DFT results

formula, space group, system, functional, remark, result, measured
cubic TiN(100)/cubic BaZrO3(100) junction, -, -, r²SCAN+rVV10, this method failed a lab check: work of separation, separation work 2.56 J/m^2, -
C8H12HgN2S2, No. 15, -, r²SCAN+rVV10, -, "electron occupation of the 2p subshell per nitrogen atom 4.1; nitrogen 2p band centre (filled states only, valence band top at zero) -5.38 eV; electron occupation of the 1s subshell per hydrogen atom 0.6; hydrogen 1s band centre (filled states only, valence band top at zero) -6.29 eV; electron occupation of the 5d subshell per mercury atom 9.9; mercury 5d band centre (filled states only, valence band top at zero) -6.03 eV", -
C9H13Cl2N3O4PtS, No. 2, -, HSE06, -, "calculated minimum direct band gap 2.65 eV; calculated band-gap energy (incl. SOC) 2.61 eV; calculated direct gap E_g,dir with spin-orbit coupling included 2.62 eV", -
Ru2Si(0 0 1) surface, No. 12, film 16.2 angstroms in thickness, HSE12s, -, WF 4.36 eV, -
Ti8VSn2, Immm, -, r2SCAN, -, mean atomic volume 17.8 A^3/atom, -
KInSiGeO6, No. 5, -, PBEsol+D3, doubtful, orientationally averaged effective hole mass (harmonic average) 4.275 m_e, -
Cu3In2GaSe6(0 0 1) surface, No. 5, "CuInSe termination above Se, from the bulk band edges", HSE06, -, surface ionization energy 5.60 eV, -
TlIBr3, No. 2, -, r²SCAN+rVV10, -, "electron occupation of the 6s subshell per thallium atom 2.0; thallium 6s band centre (filled states only, valence band top at zero) -3.54 eV; electron occupation of the 6p subshell per thallium atom 0.8; electron occupation of the 5p subshell per iodine atom 4.4; iodine 5p band centre (filled states only, valence band top at zero) -3.32 eV; electron occupation of the 4p subshell per bromine atom 5.3", -
Sr3Cr2TiO9, No. 5, -, r²SCAN+U, -, Sr RMS displacement per axis at 0 K 0.039 Å; Cr RMS displacement per axis at 0 K 0.035 Å; Ti RMS displacement per axis at 0 K 0.038 Å; O RMS displacement per axis at 0 K 0.057 Å, -
Ca2ScRuO6, C2/m, -, r2SCAN, -, enthalpy of formation -2.78 eV per atom, -
Li3GdAs2, P-3m1, -, PBEsol, without LO-TO splitting, highest optical phonon frequency at Γ 448 1/cm, -
HfPSe, P4/nmm, -, r²SCAN+rVV10, -, average interband ε₂ between 800 and 2500 nm 8.6, -
tetragonal perovskite PTO, -, -, r2SCAN, -, stiffness coefficient c11 220 GPa; stiffness coefficient c12 101 GPa; stiffness coefficient c13 65.2 GPa; stiffness coefficient c33 45.3 GPa; stiffness coefficient c44 51.1 GPa; stiffness coefficient c66 103 GPa, "C11 = 237 GPa (tetragonal), C12 = 101 GPa (Brillouin scattering), C13 = 70 GPa (tetragonal), C33 = 66 GPa (tetragonal), C44 = 65.1 GPa (Brillouin scattering), C66 = 104 GPa (tetragonal)"
BaLa2MgO5, No. 71, -, r²SCAN with spin–orbit coupling, -, SOC-induced valence-band spin splitting 0.00 meV; valence-band linear Rashba/Dresselhaus spin-splitting coefficient 0.00 eV Å; CB spin splitting 0.00 meV; conduction-band spin-splitting coefficient α 0.00 eV Å, -
Ba2Cu3O4Cl2(1 0 1) surface, No. 139, half a plane of Cu termination above Ba, r2SCAN, -, local magnetic moment of the topmost Cu atoms 0.05 μB, -
CuAgBi2O4, No. 1, -, MACE-MPA-0 (machine-learned potential), -, enthalpy of formation -0.83 eV per atom, -
VSe3, No. 11, T = 300 K, r²SCAN+rVV10, -, third-order force as a percentage of the second-order force for classical thermal displacements 19; 100 × τ_4ph⁻¹/τ_total⁻¹ for heat-carrying modes 7; 100 × κ_C/(κ_P + κ_C) 4, -
La8As3PTe4, No. 166, -, r²SCAN+rVV10, -, Te 5p PDOS at E_F (states/eV/Te atom) 0.072, -
Ba7Pd(BO3)6, No. 148, -, r²SCAN with spin–orbit coupling, "The holes are so heavy that they may hop rather than move in bands, which the calculation assumes", n_i at 900 K 1.6e+16 cm^-3, -
Co2Al2Si(01-11) surface, No. 164, without spin polarization, r2SCAN, -, E_surf 1.99 J/m^2, -
SrSnSe2, No. 8, -, HSE06, -, calculated E_g 0.82 eV, -
a-As38In5Se57, -, -, r²SCAN with HSE06's shift, a learned potential made the glass, refractive index n at λ = 1550 nm 2.986, -
PtWO4, No. 11, without spin polarization, B3LYP, -, calculated minimum direct band gap 1.94 eV; density 4.68 g/cc, -
C12H10O2, No. 14, -, r²SCAN+rVV10, -, VB1–VB2 splitting 0.09 eV, -
C12H2F8N2, P21/c, -, HSE06, -, calculated E_g 2.81 eV, -
4H-silicon carbide, No. 186, "Ca_C, Wyck. 2b, frac. coords. 1/3 2/3 0.44", HSE06, -, ZPL of the conduction-band-to-defect transition (initial charge state +3) 2.14 eV; average vibrational quantum for electron capture by a centre of charge +3 90 meV, -
Sn3WO6, No. 15, -, r2SCAN, -, enthalpy of formation -1.64 eV per atom, -
MoIr3(20-21) surface, No. 194, -, r2SCAN, -, WF 5.17 eV, -
LaRh2B2, No. 70, -, r2SCAN, -, average QTAIM atomic volume of La 20.5 Å^3; average QTAIM atomic volume of Rh 17.6 Å^3; average QTAIM atomic volume of B 9.8 Å^3, -
high-temperature monoclinic bismuth phosphate, -, -, AFQMC on cohesion (against r²SCAN), -, cohesive energy correction ΔE_coh from AFQMC -0.01 eV per atom, -
SrIn2P2, No. 194, "Ge_P, at the chemical potential limit most favorable to the defect", r²SCAN+rVV10 with HSE06 band edges, -, formation energy E_f of the defect with charge 0 for a Fermi level at the top of the valence band 0.58 eV; formation energy E_f of the defect with charge -1 for a Fermi level at the top of the valence band 0.60 eV, -
LiBaInF6, No. 163, -, r2SCAN, -, enthalpy of formation -3.35 eV per atom, -